First-principles data

Cs3TaSe4 (space group I-42m)
functional: HSE06
calculated Eg^dir: 3.143 eV
directional harmonic mean hole mass ⟨1/mh*⟩⁻¹: 2.213 m_e

C6H4Cl4GaNSTe (space group P-1)
functional: r2SCAN+rVV10
volume: 17.0 Å³/atom
measured: volume 17.83 Å³/atom (290 K, diffraction)

B2 CoFe
functional: rVV10
total magnetic moment per atom: 2.25 μB per atom
measured: saturation moment per atom 2.5 μB (0 K)

monoclinic ZrO2 (space group P21/c), Ta on Zr's site next to interstitial O
functional: HSE06
association energy for Fermi level at the host's own trapped hole's level (energy cost of separating the pair): -1.00 eV
association energy for Fermi energy at mid-gap (energy cost of separating the pair): 0.43 eV
association energy for neutral defects (energy cost of separating the pair): 1.88 eV

AlP(110) on a LiF(100) substrate
functional: r2SCAN+rVV10 with HSE06 band edges
VBO (film relative to the substrate): 5.90 eV
CBO (film relative to the substrate): -3.68 eV

h-BN (space group P63/mmc), Be on B's site next to a vacancy of B
functional: r2SCAN
remark: Be_B–v_B(0) can rearrange into a lower defect; Be_B–v_B(0) has rearranged away from the named sites; Be_B–v_B can rearrange into a lower defect
(0/−1) thermodynamic transition level above the valence band edge: 1.30 eV

TiTa6Ru2 (space group C2/m)
functional: r2SCAN
elastic constant C46: 1.3 GPa

Ni5InAs (space group P4/mmm)
functional: r2SCAN
zz component of the In electric-field-gradient tensor in its principal axis system: -1.96 ×10²¹ V/m²
ηQ(In): 0.00
magnitude of CQ(In): 36.7 MHz
highest zero-field quadrupole resonance frequency of the In nuclei: 6.11 MHz
zz component of the As electric-field-gradient tensor in its principal axis system: 3.75 ×10²¹ V/m²
ηQ(As): 0.00

C4H12Si (space group Pnma)
functional: r2SCAN+rVV10
calculated band gap Eg: 6.22 eV

BeAl2B28 (space group P1)
functional: r2SCAN
E_hull: 0.0 meV atom⁻¹
cohesive energy (E_coh): 6.01 eV atom⁻¹
density: 2.49 g/cc

Cu5As (space group Cmmm)
functional: r2SCAN
400–700 nm absorption cross section per volume of a sphere in water in the small-particle limit: 20 μm²/μm³
700–1350 nm absorption cross section per volume of a sphere in water in the small-particle limit: 4.3 μm²/μm³

TiFe/4H-SiC(000-1) interface
functional: r2SCAN with HSE06 band edges
remark: this method failed its lab check
n-SBH: 1.79 eV
p-SBH: 1.35 eV

Zr2CuGe4 (space group Cmcm), (001) surface, 5.6 Å thick film
functional: PBEsol
specific surface energy: 1.75 J/m^2

C13H11Cl3O2S4Zn (space group P-1)
functional: r2SCAN+rVV10
zz component of the Zn electric-field-gradient tensor in its principal axis system: -6.77 ×10²¹ V/m²
ηQ(Zn): 0.41
magnitude of CQ(Zn): 20.0 MHz
highest zero-field quadrupole resonance frequency of the Zn nuclei: 5.81 MHz

Rb3La3HfS8 (space group R-3m)
functional: r2SCAN+rVV10
minimum hafnium–sulfur bond distance d_min: 2.59 Å
minimum lanthanum–sulfur bond distance d_min: 2.86 Å
minimum rubidium–sulfur bond distance d_min: 3.32 Å

Li2O (space group Pnma), electrons
functional: HSE06 with spin–orbit coupling
peak relaxation-time-normalized power factor at 300 K: 3.6 ×10¹⁰ W/(m K² s)
peak relaxation-time-normalized power factor at 600 K: 10 ×10¹⁰ W/(m K² s)
peak relaxation-time-normalized power factor at 900 K: 18 ×10¹⁰ W/(m K² s)

TiOsGe (space group Ima2)
functional: r2SCAN
Ti 3d contribution to N(EF) in states per eV per Ti atom: 0.34
Os 5d contribution to N(EF) in states per eV per Os atom: 0.34
Ge 4s contribution to N(EF) in states per eV per Ge atom: 0.004
Ge 4p contribution to N(EF) in states per eV per Ge atom: 0.069

1T-titanium diselenide, -1.5% uniaxial deformation along [1-100]
functional: HSE06+D3(BJ)
calculated band gap Eg: 0.00 eV
measured: unstrained TiSe2 (1T, normal state (1x1x1), P-3m1): band gap 0.08 eV (300 K, ARPES)

B8AsP (space group R3m)
functional: MPB, on r2SCAN+rVV10 with the gap of HSE06
remark: the shortest wavelength that was tried
short-wavelength limit of anomalous group-velocity dispersion in a waveguide: 634 nm

a-HfO2, rhenium replacing hafnium, ⟨…⟩ over sites
functional: HSE06
remark: this method failed its lab check; a learned potential made the glass
effective correlation energy U for charge state +2: 0.55 eV
effective correlation energy U for charge state +1: 0.96 eV
effective correlation energy U for charge state 0: 0.94 eV

LuAuO2 (space group P6_3/mmc)
functional: N12
elastic modulus C13: 101.6 GPa
elastic modulus C33: 311.7 GPa
elastic modulus C44: 12.21 GPa
VRH Poisson's ratio: 0.379

Sr4HfGe3O12 (space group P-1)
functional: evGW0@r2SCAN
calculated Eg^dir: 4.787 eV

RbCaTiF6 (space group Imma)
functional: HSE06
calculated band gap Eg: 3.29 eV

CuBe2AlTe4 (space group Pmn21)
functional: HSE06+D3
total magnetic moment per atom: 0.00 μB per atom

Zr2Ga (space group I4/mcm)
functional: r2SCAN
average linear thermal expansion coefficient at 100 K: 6.4 ppm/°C
average linear thermal expansion coefficient at 200 K: 8.6 ppm/°C
average linear thermal expansion coefficient at 300 K: 9.2 ppm/°C
average linear thermal expansion coefficient at 400 K: 9.5 ppm/°C
average linear thermal expansion coefficient at 500 K: 9.7 ppm/°C
average linear thermal expansion coefficient at 700 K: 9.9 ppm/°C

CdZnS2 (space group R3m)
functional: r2SCAN shifted to the HSE06 gap
calculated absorption onset relative to the band gap: 0.05 eV
direct absorption onset at α = 10 μm⁻¹: 3.80 eV
coefficient of direct absorption for 589 nm light: 0.00 per μm
ideal solar conversion efficiency of a 0.5 micron thick PV cell without phonon-assisted absorption: 12.3 %

MgGa2SiAs4 (space group I-42m)
functional: r2SCAN+rVV10
G-modulus: 39 GPa
Young's modulus of elasticity: 99 GPa

alpha-alumina (space group R-3c), defect pair of germanium replacing aluminum and germanium replacing aluminum
functional: HSE06
metastable (−1/−2) thermodynamic transition level above the valence band edge: 5.62 eV
metastable (−1/−2) thermodynamic transition level below the conduction band edge: 2.48 eV
metastable (−2/−3) thermodynamic transition level above the valence band edge: 7.99 eV
metastable (−2/−3) thermodynamic transition level below the conduction band edge: 0.12 eV

lanthanum yttrium oxide (LaYO3) (space group R-3), biaxial ε∥ = +0.75%, (11-20) plane
functional: PET-MAD-S 1.6 (machine-learned potential)
E(ε) − E(0): 0.959 meV atom⁻¹
average in-plane stress (σxx + σyy)/2 (tensile > 0): 1.266 GPa

Ni5InSb (space group P4/mmm)
functional: r2SCAN
electronic density of states at the Fermi level N(EF): 0.28 per eV per atom

BeCu3O4 (space group P-43m)
functional: PBEsol
remark: without LO-TO splitting
top zone-centre optical mode: 722 cm⁻¹

Sr2SSe (space group P4/mmm)
functional: HSE06
calculated Eg^dir: 3.264 eV